{"formula": "V4Cr3Pt", "sg": "P4/mmm", "xc": "r²SCAN", "d ln M/d ln V": 3.80, "bulk modulus B [GPa]": 147}
{"formula": "Hf2MoFe5B2", "sg": "P4/mbm, No. 127", "xc": "r²SCAN", "d ln M/d ln V": 13.3, "bulk modulus B [GPa]": 187}
{"formula": "Ba2InZrSe5", "sg": "Cmc21", "xc": "r2SCAN+rVV10", "d ln M/d ln V": 0.53, "bulk modulus B [GPa]": 41.4}
{"formula": "Co3RuGa4", "sg": "Pmmm, No. 47", "xc": "r²SCAN", "d ln M/d ln V": 4.41, "bulk modulus B [GPa]": 178}
{"formula": "V6W5Cr", "sg": "Immm", "xc": "r²SCAN", "d ln M/d ln V": 6.93, "bulk modulus B [GPa]": 225}
{"formula": "Cr4GaAlC2", "sg": "P-6m2, No. 187", "xc": "r²SCAN", "d ln M/d ln V": 1.88, "bulk modulus B [GPa]": 163}
{"formula": "ScMn6GaSn5", "sg": "P-6m2", "xc": "r²SCAN", "d ln M/d ln V": 0.95, "bulk modulus B [GPa]": 66.0}
{"formula": "La3NiAl3Ge2", "sg": "P-62m", "xc": "r²SCAN", "d ln M/d ln V": 4.18, "bulk modulus B [GPa]": 72.6}
{"formula": "MoFe6Al5", "sg": "Immm, No. 71", "xc": "r²SCAN", "d ln M/d ln V": 2.06, "bulk modulus B [GPa]": 120}
{"formula": "Ti3Cu2Al", "sg": "P4/mmm, No. 123", "xc": "r²SCAN", "d ln M/d ln V": 0.99, "bulk modulus B [GPa]": 127}
{"formula": "Ag6NbF12", "sg": "R-3, No. 148", "xc": "r²SCAN", "d ln M/d ln V": 0.00, "bulk modulus B [GPa]": 44.5}
{"formula": "Cu4MnSi2S7", "sg": "C2, No. 5", "xc": "r²SCAN", "d ln M/d ln V": 0.06, "bulk modulus B [GPa]": 84.9}
{"formula": "Mn5Co6Al", "sg": "Cmmm", "xc": "r²SCAN", "d ln M/d ln V": 0.30, "bulk modulus B [GPa]": 203}
{"formula": "TaFePd6", "sg": "P4/mmm, No. 123", "xc": "r²SCAN", "d ln M/d ln V": 0.17, "bulk modulus B [GPa]": 205}
{"formula": "SrIrO3", "sg": "R-3c, No. 167", "xc": "r²SCAN", "d ln M/d ln V": 0.21, "bulk modulus B [GPa]": 188, "experiment": "SrIrO3 (Pnma): bulk modulus = 187.1 GPa"}
{"formula": "Cu2NiSiS4", "sg": "Fmm2, No. 42", "xc": "r²SCAN", "d ln M/d ln V": 0.45, "bulk modulus B [GPa]": 87.7}
{"formula": "AlCr4Se8", "sg": "F-43m, No. 216", "xc": "r²SCAN", "d ln M/d ln V": 0.55, "bulk modulus B [GPa]": 57.6}
{"formula": "Ni8Al", "sg": "I4/mmm", "xc": "r²SCAN", "d ln M/d ln V": 1.28, "bulk modulus B [GPa]": 210}
{"formula": "Mn4ZnGaC2", "sg": "P-6m2, No. 187", "xc": "r²SCAN", "d ln M/d ln V": 0.69, "bulk modulus B [GPa]": 150}
{"formula": "Sr2HfMoO6", "sg": "P2_1/c, No. 14", "xc": "r2SCAN+U", "d ln M/d ln V": 0.21, "bulk modulus B [GPa]": 171}
{"formula": "Sr4PS2", "sg": "Cmcm, No. 63", "xc": "r2SCAN+rVV10", "d ln M/d ln V": -0.05, "bulk modulus B [GPa]": 42.8}
{"formula": "Sc12Fe6Bi", "sg": "Im-3, No. 204", "xc": "r²SCAN", "d ln M/d ln V": 1.29, "bulk modulus B [GPa]": 70.7}
{"formula": "VRh4Zn2Ge", "sg": "P4/mmm, No. 123", "xc": "r²SCAN", "d ln M/d ln V": 1.79, "bulk modulus B [GPa]": 211}
{"formula": "Sr5Ag2Ga", "sg": "I4/mcm", "xc": "r²SCAN", "d ln M/d ln V": -0.96, "bulk modulus B [GPa]": 24.8}